{"formula": "Bi2NiF8", "sg": "C2/m", "xc": "r2SCAN+U+rVV10", "remark": "has imaginary modes; without LO-TO splitting", "top optical phonon [cm⁻¹]": 433}
{"formula": "BaMg2Sb2O8", "sg": "#148", "xc": "r2SCAN meta-GGA", "remark": "without LO-TO splitting", "top optical phonon [cm⁻¹]": 793}
{"formula": "Sc2InAlN4", "sg": "#156", "xc": "DFT (PBEsol)", "remark": "without LO-TO splitting", "top optical phonon [cm⁻¹]": 729}
{"formula": "Sr2Te2S5", "sg": "#2", "xc": "r2SCAN+rVV10", "remark": "has imaginary modes; without LO-TO splitting", "top optical phonon [cm⁻¹]": 347}
{"formula": "CsNdO2", "sg": "#166", "xc": "vdW-DF2", "remark": "doubtful: the run may have ended in a false, metastable or unconverged electronic or spin state; without LO-TO splitting", "top optical phonon [cm⁻¹]": 391}
{"formula": "9R-BaRuO3", "xc": "r2SCAN meta-GGA", "remark": "has imaginary modes; without LO-TO splitting", "top optical phonon [cm⁻¹]": 640, "measured": "highest zone-centre phonon = 625 cm⁻¹ (9-layer polytype, single crystal, 300 K, Raman scattering)"}
{"formula": "FeB", "sg": "Cmcm", "case": "+2.4% biaxial strain in the (001) plane, other dimensions held", "xc": "r2SCAN meta-GGA", "remark": "without LO-TO splitting", "top optical phonon [cm⁻¹]": 799}
{"formula": "Al2AsSb", "sg": "P-4m2", "case": "+1.2% biaxial strain in the (001) plane", "xc": "DFT (PBEsol)", "remark": "without LO-TO splitting", "top optical phonon [cm⁻¹]": 348}
{"formula": "Li2InGaSeTe3", "sg": "P1", "case": "at 6 GPa", "xc": "r2SCAN meta-GGA", "remark": "without LO-TO splitting", "top optical phonon [cm⁻¹]": 362}
{"formula": "Ti2RhN", "sg": "#166", "xc": "PET-OMat-S (machine-learned potential)", "remark": "without LO-TO splitting", "top optical phonon [cm⁻¹]": 584}
{"formula": "AlGa3P4", "sg": "#156", "xc": "HSE06 hybrid DFT", "remark": "without LO-TO splitting", "top optical phonon [cm⁻¹]": 455}
{"formula": "CuAu-ordered Ga2AsP", "sg": "P-4m2", "xc": "r2SCAN meta-GGA", "remark": "without LO-TO splitting", "top optical phonon [cm⁻¹]": 350}
{"formula": "TaAu5", "sg": "#12", "case": "under biaxial strain of -1.5% in the (001) plane", "xc": "CHGNet 0.3.0 (machine-learned potential)", "remark": "doubtful: it relaxed to a cell whose proportions differ from the given one's by over 8%; without LO-TO splitting", "top optical phonon [cm⁻¹]": 128}
{"formula": "CaSbF5", "sg": "#14", "xc": "r2SCAN meta-GGA", "remark": "without LO-TO splitting", "top optical phonon [cm⁻¹]": 535}
{"formula": "AgPdRhF6", "sg": "#102", "xc": "r2SCAN meta-GGA", "remark": "has imaginary modes; without LO-TO splitting", "top optical phonon [cm⁻¹]": 504}
{"formula": "IrCo8", "sg": "#139", "xc": "r2SCAN meta-GGA", "remark": "without LO-TO splitting", "top optical phonon [cm⁻¹]": 279}
{"formula": "BaZnSn", "sg": "C2/m", "xc": "DFT (PBEsol)", "remark": "without LO-TO splitting", "top optical phonon [cm⁻¹]": 153}
{"formula": "CsV(SO4)2", "sg": "#147", "xc": "r2SCAN+U", "remark": "without LO-TO splitting", "top optical phonon [cm⁻¹]": 1270}
{"formula": "CsZnH3", "sg": "#14", "xc": "r2SCAN meta-GGA", "remark": "without LO-TO splitting", "top optical phonon [cm⁻¹]": 1687}
{"formula": "rock-salt GaN", "sg": "#225", "xc": "PBEsol+D3(BJ)", "remark": "without LO-TO splitting", "top optical phonon [cm⁻¹]": 267, "measured": "GaN (F-43m): highest zone-centre phonon = 552 cm⁻¹"}
{"formula": "Ba2LaRuO6", "sg": "#148", "case": "+2% uniaxial deformation along [11-20]", "xc": "r2SCAN meta-GGA", "remark": "not the ground state; without LO-TO splitting", "top optical phonon [cm⁻¹]": 732}
{"formula": "HfSeTe", "sg": "P3m1", "case": "+1% biaxial strain in the (0001) plane", "xc": "r2SCAN+D3(BJ)", "remark": "without LO-TO splitting", "top optical phonon [cm⁻¹]": 200}
{"formula": "SrCuScSe3", "sg": "#63", "xc": "r2SCAN meta-GGA", "remark": "without LO-TO splitting", "top optical phonon [cm⁻¹]": 251}
{"formula": "Mg2Sn3O8", "sg": "C2/m", "xc": "r2SCAN meta-GGA", "remark": "without LO-TO splitting", "top optical phonon [cm⁻¹]": 684}